DFT results

Mg2Si (Fm-3m) by PBEsol, quasi-harmonic to first order → average linear thermal expansion coefficient at 300 K (PBEsol) 14.5 10⁻⁶/K, average α_L (PBEsol, 300–1000 K) 15.6 10⁻⁶/K, mode-averaged Grüneisen parameter at 300 K calculated with the PBEsol functional 1.34, PBEsol temperature derivative of pressure at constant volume at 300 K 2.37 MPa/K; vs expt.: linear thermal expansion coefficient 14.8 10⁻⁶/K (CaF2 type), Grüneisen parameter 1.17 (polycrystal, 295 K, macroscopic value from thermal expansion and calorimetry)